Calculated properties

Th3P4-type Nd3Te4; r2SCAN; volume: 31.2 Å^3/atom [expt.: volume 29.95 Å³/atom (diffraction)]
CrYGe2 [No. 63]; PET-OMat-S (machine-learned potential); minimum optical phonon frequency ω_min at the Γ point (imaginary modes negative): -85.53 cm-1